crystal; space group; case; functional; result; observed
O3-lithium cobalt dioxide (LiCoO2); -; at 15 GPa; PET-OMAD-S (machine-learned potential); "lowest optical phonon at the zone centre (negative if imaginary) 334.1 cm⁻¹; mean linear thermal expansion coefficient at 300 K 8.846 10⁻⁶/K; mean Grüneisen parameter at 300 K 1.387; heat capacity at constant pressure at 300 K 68.12 J/(mol K); entropy at 298.15 K 45.52 J/(mol K)"; LiCoO2 (R-3m) at ambient pressure: linear thermal expansion coefficient = 13 10⁻⁶/K (polycrystal, 95% dense, 323 to 673 K, dilatometry), heat capacity = 71.56 J/(mol K) (298.15 K, adiabatic calorimetry), standard entropy = 52.44 J/(mol K) (298.15 K, adiabatic calorimetry)
TiTaH4; I41/amd; element: H; PET-MAD, harmonic, at constant volume, on a structure that the potential relaxed and DFT didn't; harmonic heat capacity at 298 K by a learned potential 56.4 J/(mol K); -
RbLiAl2Se4; Cc; -; a learned potential, harmonic, on a structure that the potential relaxed and DFT didn't; "ratio of the lowest phonon gap's upper edge to its lower (1 if there is no gap) by a learned potential 1.12; zero-point energy by a learned potential 36.9 meV per atom; vibrational entropy at 298 K by a learned potential 268.0 J/(mol K)"; -
MnPu2N3; Immm; -; PBEsol, harmonic; "top of the phonon spectrum by PBEsol 839 cm⁻¹; most imaginary phonon (negative, or 0 if there is none) by PBEsol 0 cm⁻¹; lowest optical phonon at Γ (negative if imaginary) by PBEsol 99 cm⁻¹; harmonic heat capacity at 298 K by PBEsol 123.0 J/(mol K)"; -
hcp Re; P63/mmc; at 2 GPa; PBEsol; entropy at 298.15 K 36.27 J/(mol K); Re (P63/mmc) at ambient pressure: standard entropy = 36.9 J/(mol K) (298.15 K, evaluated compilation)
NaBiO2; C2/c; element: Na; PBEsol, harmonic; "ratio of the lowest phonon gap's upper edge to its lower (1 if there is no gap) by PBEsol 1.15; zero-point energy by PBEsol 42.7 meV per atom; vibrational entropy at 298 K by PBEsol 118.4 J/(mol K); harmonic heat capacity at 298 K by PBEsol 88.0 J/(mol K); mean frequency of Na's vibrations by PBEsol 171 cm⁻¹"; -
HfNbC2; P4/mmm; -; PET-OMAD-S (machine-learned potential); "mean linear thermal expansion coefficient at 300 K 6.401 10⁻⁶/K; mean Grüneisen parameter at 300 K 1.813; heat capacity at constant pressure at 300 K 75.72 J/(mol K); entropy at 298.15 K 75.80 J/(mol K)"; -
ordered Mg0.5Cd0.5Te; P-4m2; -; PBEsol; "lowest optical phonon at the zone centre (negative if imaginary) 42.58 cm⁻¹; mean Grüneisen parameter at 300 K 0.460; heat capacity at constant pressure at 300 K 47.92 J/(mol K); entropy at 298.15 K 86.56 J/(mol K)"; -
Fe5Co4Si3; P3m1; -; r²SCAN, quasi-harmonic to first order, at constant pressure, with the electrons' part, if any; heat capacity at constant pressure at 300 K by r2SCAN 269 J/(mol K); -
LiHo(CN2)2; C2/m; -; a learned potential, harmonic, on a structure that the potential relaxed and DFT didn't; "ratio of the lowest phonon gap's upper edge to its lower (1 if there is no gap) by a learned potential 1.1; zero-point energy by a learned potential 104.5 meV per atom; vibrational entropy at 298 K by a learned potential 144.8 J/(mol K)"; -
rocksalt calcium monosulfide (CaS); -; -; PBE; "mean linear thermal expansion coefficient at 300 K 14.54 10⁻⁶/K; mean Grüneisen parameter at 300 K 1.510; heat capacity at constant pressure at 300 K 47.20 J/(mol K); entropy at 298.15 K 57.70 J/(mol K)"; linear thermal expansion coefficient = 14.7 10⁻⁶/K (273 to 1123 K), heat capacity = 47.4 J/(mol K) (single crystal, 298 K), standard entropy = 56.5 J/(mol K) (B1, 298 K)
cubic Laves phase lanthanum dialuminide; Fd-3m; -; r²SCAN with the coupling to phonons; Sommerfeld coefficient γ in r2SCAN 6.97 mJ/(mol K²); Sommerfeld coefficient = 11.01 mJ/(mol K²) (from the low-temperature heat capacity, on a polycrystal)
L12 Ag3Au; Pm-3m; -; PBEsol; "lowest optical phonon at the zone centre (negative if imaginary) 104.2 cm⁻¹; mean linear thermal expansion coefficient at 300 K 15.69 10⁻⁶/K; mean Grüneisen parameter at 300 K 2.560; heat capacity at constant pressure at 300 K 101.48 J/(mol K); entropy at 298.15 K 169.76 J/(mol K)"; -
SrAlSiH; P3m1; -; PET-OMAD-S (machine-learned potential); "mean linear thermal expansion coefficient at 300 K 15.44 10⁻⁶/K; mean Grüneisen parameter at 300 K 1.317; heat capacity at constant pressure at 300 K 74.64 J/(mol K); entropy at 298.15 K 89.92 J/(mol K)"; -
CaMg2Sb2; P-3m1; -; PET-OMAD, quasi-harmonic to first order, at constant pressure (on a structure that the potential relaxed and DFT didn't); heat capacity at constant pressure at 300 K by a learned potential 121.0 J/(mol K); -
RbAg2F7; C2/c; -; PBEsol, harmonic; "ratio of the lowest phonon gap's upper edge to its lower (1 if there is no gap) by PBEsol 1.09; zero-point energy by PBEsol 43.3 meV per atom; vibrational entropy at 298 K by PBEsol 335 J/(mol K); harmonic heat capacity at 298 K by PBEsol 216 J/(mol K)"; -
BaMg4GeSb2; P4/mmm; element: Ba; PBEsol, harmonic; "ratio of the lowest phonon gap's upper edge to its lower (1 if there is no gap) by PBEsol 1.06; zero-point energy by PBEsol 28.9 meV per atom; vibrational entropy at 298 K by PBEsol 295.2 J/(mol K); mean frequency of Ba's vibrations by PBEsol 56 cm⁻¹; mean force constant of Ba by PBEsol 28 N/m; root-mean-square displacement of Ba along one axis at 0 K by PBEsol 0.0489 Å"; -
hcp elemental ruthenium (Ru); -; -; PET-OMAD-S (machine-learned potential); "lowest optical phonon at the zone centre (negative if imaginary) 207.0 cm⁻¹; mean linear thermal expansion coefficient at 300 K 5.768 10⁻⁶/K; thermal expansion coefficient across the c axis at 300 K 3.927 10⁻⁶/K; thermal expansion coefficient along the c axis at 300 K 9.448 10⁻⁶/K; mean Grüneisen parameter at 300 K 1.966; heat capacity at constant pressure at 300 K 23.18 J/(mol K)"; linear thermal expansion coefficient = 6.4 10⁻⁶/K (hcp), linear thermal expansion coefficient = 6.7 10⁻⁶/K (hcp, in the basal plane, 300 K), linear thermal expansion coefficient = 8.8 10⁻⁶/K (hexagonal, along c, 323 K), heat capacity = 24.2 J/(mol K) (298 K)
Li2Tm2Zn15; R-3m; -; r²SCAN, quasi-harmonic to first order, at constant pressure, with the electrons' part, if any; heat capacity at constant pressure at 300 K by r2SCAN 466 J/(mol K); -
CaPtN; P42/mmc; -; PBEsol, harmonic; "ratio of the lowest phonon gap's upper edge to its lower (1 if there is no gap) by PBEsol 1.16; zero-point energy by PBEsol 51.6 meV per atom; vibrational entropy at 298 K by PBEsol 86.1 J/(mol K)"; -
Gd3Co7Ni2B6; Cmmm; -; PBEsol, quasi-harmonic to first order, at constant pressure, with the electrons' part, if any; heat capacity at constant pressure at 300 K by PBEsol 383 J/(mol K); -
B19 Mg0.5Cd0.5 (MgCd); -; -; PBEsol; "mean linear thermal expansion coefficient at 300 K 24.87 10⁻⁶/K; mean Grüneisen parameter at 300 K 1.957; heat capacity at constant pressure at 300 K 50.38 J/(mol K); entropy at 298.15 K 79.72 J/(mol K)"; heat capacity = 12.35 cal/(mol K) for MgCd (298 K)
Na4HF3; Pm-3m; -; PBEsol; "mean linear thermal expansion coefficient at 300 K 32.98 10⁻⁶/K; mean Grüneisen parameter at 300 K 1.521; heat capacity at constant pressure at 300 K 175.84 J/(mol K); entropy at 298.15 K 193.44 J/(mol K)"; -
Ag5BiSe4; Cmc21; -; PBEsol, harmonic, at constant volume; harmonic heat capacity at 298 K by PBEsol 243 J/(mol K); -